LuGaO3 (space group P63cm) was studied in DFT-r2SCAN, where its volume per atom equals 11.9 Å^3/atom. Within DFT-HSE06, C on N's site next to Mg on B's site in h-BN (space group P63/mmc) (remark: C_N–Mg_B(-1) has rearranged away from the named sites) is found to have a total spin moment for q = -1 of 1 μB. Within DFT-r2SCAN, rhombohedral CaNiF6 (space group R-3) is found to have a lowest optical phonon frequency at Γ (imaginary shown as negative) of 119.3 1/cm, a ⟨ε∞⟩ of 2.703 and a polarization-averaged long-wavelength refractive index of 1.644. tetragonal Cr4Ga (space group I4/m) was studied in DFT-PBEsol, where its volume per atom equals 11.6 Å^3/atom. The (10-11) surface of Chevrel-phase TlMo6S8 was studied in DFT-r2SCAN, where its r2SCAN molecular adsorption energy of CO2 equals -0.34 eV. cubic ZrCoRhSn (space group F-43m) was studied in r2SCAN + SOC, where its Zr orbital moment for magnetization along the a axis equals -0.003 μB, its Co orbital moment for magnetization along the a axis equals 0.053 μB and its Rh orbital moment for magnetization along the a axis equals 0.019 μB. The (100) surface of orthorhombic YCu2Zn (space group Pnma) (3.4 Å thick film) was studied in DFT-PBEsol (remark: doubtful), where its density of states within about 0.2 eV of the Fermi energy equals 0.629 states/eV per atom. cubic Y6Mg23Zn (space group Fm-3m) was studied in DFT-r2SCAN, where its average atomic basin volume of yttrium from Bader analysis equals 21.6 Å3, its average atomic basin volume of magnesium from Bader analysis equals 24.7 Å3 and its average atomic basin volume of zinc from Bader analysis equals 36.0 Å3. The point defect V_O^{×} in a sheet of ZrP2O6F2 (33-atom supercell) was studied in DFT-HSE06, where its thickness between the outermost atoms equals 6.247 angstrom, its average outward displacement of the defect's nearest neighbors equals -0.473 angstrom and its largest host-atom relaxation distance equals 0.583 angstrom. cubic Ba4Cu6F19 (space group I23) was studied in r2SCAN+U, where its principal EFG component Vzz at the Ba site equals 5.44 ×10²¹ V/m², its ηQ(Ba) equals 0.00, its abs(CQ) for Ba equals 31.1 MHz, its maximum barium nuclear quadrupole resonance (NQR) frequency equals 15.5 MHz, its principal EFG component Vzz at the Cu site equals 21.6 ×10²¹ V/m² and its ηQ(Cu) equals 0.26. trigonal Tl3Cu2CdF9 (space group P-3m1) was studied in DFT-HSE06, where its magnitude of the largest Cu magnetic moment within atomic spheres equals 0.86 μB. Within r2SCAN0, Heusler Co2FeGe (space group Fm-3m) is found to have a formation enthalpy of -0.28 eV per atom. Experimentally, it has a formation enthalpy of -46.39 kJ/mol, or -0.1202 eV/atom (powder, 298 K, high-temperature direct synthesis calorimetry). Within r2SCAN+rVV10 with HSE06 band edges, the point defect N_Te in tetragonal Ba2OTe (space group P4/nmm) is found to have a zero-phonon line (ZPL) for hole capture at q = -1 of 1.87 eV, an E_rel (h⁺ capture at q = -1) of 0.64 eV, an average phonon energy for hole capture in charge state -1 of 24 meV, a classical hole capture barrier (q = -1) of 0.60 eV, an emission peak energy for radiative hole capture in charge state -1 of 1.23 eV and a PL band width W(300 K) for hole capture by the -1 state of 0.44 eV. Within DFT-r2SCAN, hexagonal LiBa2CuP2 (space group P-6m2) is found to have an E above hull of 22 meV atom⁻¹, a cohesive energy of 3.69 eV per atom and a density ρ of 4.63 g/cm^3. β-NaBH4 (space group P42/nmc) was studied in DFT-r2SCAN, where its B/G equals 1.82, its speed of sound (longitudinal) equals 5.73 km/s, its transverse sound velocity equals 3.22 km/s, its mean acoustic wave velocity equals 3.59 km/s, its θ_Debye equals 515 K and its κ_min equals 1.6 W/m·K. Negative charge carriers (e⁻) in α-V2O5 (space group Pmmn) was studied in r2SCAN + SOC, where its (PF/τ)_max (300 K) equals 7.7 ×10¹⁰ W/(m K² s), its (PF/τ)_max (600 K) equals 17 ×10¹⁰ W/(m K² s) and its (PF/τ)_max (900 K) equals 21 ×10¹⁰ W/(m K² s).